DFT results

CaMg(AsO4)F (C2/c), at 300 K; r²SCAN; cutoff frequency for 50% of the phonon heat transport in 100 nm grains 115 cm^-1; cutoff frequency for 90% of the phonon heat transport in 100 nm grains 396 cm^-1
h-boron nitride, at a temperature of 300 K; r2SCAN+rVV10; median group velocity of heat-carrying phonons along the direction of lowest thermal conductivity 2.3 km/s; median heat-carrier lifetime in the least thermally conductive direction 7.2 ps
rhombohedral Ba$_{3}$Ta$_{2}$S$_{8}$ (R-3m); r2SCAN+rVV10; m$_{e}$* in the ab plane 1.2 mₑ; electron effective mass along c 1.1 mₑ
Sr3Ga2Sn2 (Immm); r²SCAN; shear modulus G 29.0 GPa; E-modulus 70.0 GPa; Poisson's ratio 0.21; volumetric mass density 4.90 g/cm^3; bulk modulus under hydrostatic loading 39.7 GPa; A^U 0.21
orthorhombic SmOF (samarium oxide fluoride) (Pnma); r²SCAN; static dielectric constant ε$_{0}$ 15.7
tetragonal Mn$_{2}$TeCl$_{2}$ (I-4m2); HSE06; calculated bandgap 3.25 eV
rhombohedral TaW$_{2}$B$_{6}$ (R-3m), uniaxially strained by -1.5% along [11-20]; r²SCAN; min. optical phonon freq. at Γ (imag. as negative) 95.70 cm^-1
Cu2MgMn3O8 (P4332); HSE06; calculated lowest direct bandgap 0.82 eV
orthorhombic Y$_{2}$SnBi (Cmcm); r2SCAN+rVV10; density of states at the Fermi energy including spin-orbit interaction 0.33 per eV per atom
LaScZrIr2 (I-4m2); r²SCAN; interband contribution to ε$_{2}$ at 0.5 eV 78; interband contribution to ε$_{2}$ at 0.75 eV 37; interband contribution to ε$_{2}$ at 1 eV 26; interband contribution to ε$_{2}$ at 1.25 eV 23; interband contribution to ε$_{2}$ at 1.5 eV 28; interband contribution to ε$_{2}$ at 2 eV 20
monoclinic LaCeBr$_{4}$(100) slab (P2/m), outermost layer Br, subsurface Ce; r2SCAN+rVV10; WF 4.13 eV
monoclinic Tl$_{3}$TcBr$_{7}$ (Cm); r2SCAN+rVV10; hull distance 78 meV/atom; atomisation energy per atom 2.95 eV/atom; volumetric mass density 5.87 g/cm^3; heat of formation with spin-orbit effects included -0.716 eV/atom
cubic Sc$_{4}$Ru$_{7}$Ge$_{6}$ (Im-3m); r²SCAN; one-dimensional r.m.s. amplitude of vibration of scandium atoms at 0 K 0.049 angstrom; one-dimensional r.m.s. amplitude of vibration of ruthenium atoms at 0 K 0.034 angstrom; one-dimensional r.m.s. amplitude of vibration of germanium atoms at 0 K 0.038 angstrom
SrCu(OH)4·H2O (P2/c); r²SCAN; dE_g/dP -0.4 meV/GPa; calculated dE_g/d ln V 0.02 eV; calculated V(∂E$_{g}$^dir/∂V) 0.02 eV; slope of ln(magnetic moment) vs. ln(volume) 0.09; bulk modulus under hydrostatic loading 41.0 GPa
trigonal Ra$_{3}$EuTa$_{2}$O$_{9}$ (P-3m1); r²SCAN; net magnetic moment μ 0.47 μB per atom
rhombohedral YZrP$_{2}$ (R-3m); r²SCAN; calculated bandgap 0.00 eV
Ca2ScAlS5 (Cmc21, orthorhombic); r²SCAN; elastic constant C$_{44}$ 30.6 GPa; elastic constant C$_{55}$ 35.7 GPa; elastic constant C$_{66}$ 36.1 GPa
tetragonal La$_{2}$Pd$_{4}$AgP$_{3}$ (P-4m2); r²SCAN; unscreened Drude plasma energy 3.44 eV; lowest principal unscreened plasma frequency 2.42 eV; first (lowest) plasmon energy 13.46 eV; solar absorptance at zero transmittance 51 %; visible light transmittance of a 10 nm film 35 %; width of the hyperbolic frequency range 0.00 eV
BaCaNb4N8 (P-31m); HSE06; calculated lowest direct bandgap 3.45 eV
tetragonal MnNi$_{6}$Al (P4/mmm); r2SCAN + spin-orbit coupling; net spin magnetization 0.85 T; vs observed: MnNi6Al (alloy, Pm-3m): saturation moment per atom 0.4662 μB (vibrating sample magnetometer down to 4.2 K)
Al$_{0.75}$Ga$_{0.25}$As$_{0.25}$Sb$_{0.75}$/InP heterostructure, strained to InP (001); HSE06 + spin-orbit coupling; valence band discontinuity ΔE$_{v}$ (positive if higher in Al$_{0.75}$Ga$_{0.25}$As$_{0.25}$Sb$_{0.75}$) 0.812 eV; calculated bandgap of Al$_{0.75}$Ga$_{0.25}$As$_{0.25}$Sb$_{0.75}$ 1.21 eV; calculated bandgap of InP 1.38 eV
orthorhombic Sr$_{2}$NiSi$_{3}$ (Fmmm); r²SCAN; reflectivity at 450 nm 35 %; reflectivity at 550 nm 36 %; reflectivity at 633 nm 41 %; reflectivity at 650 nm 41 %
monoclinic TiSnO$_{4}$ (Cm), electron carriers; HSE06 + spin-orbit coupling; max. power factor/τ (T = 300 K) 4.4 ×10¹⁰ W/(m K² s); max. power factor/τ (T = 600 K) 12 ×10¹⁰ W/(m K² s); max. power factor/τ (T = 900 K) 17 ×10¹⁰ W/(m K² s)
tetragonal Pd$_{3}$PtAl$_{4}$ (I4/mmm); r²SCAN; incompressibility 178 GPa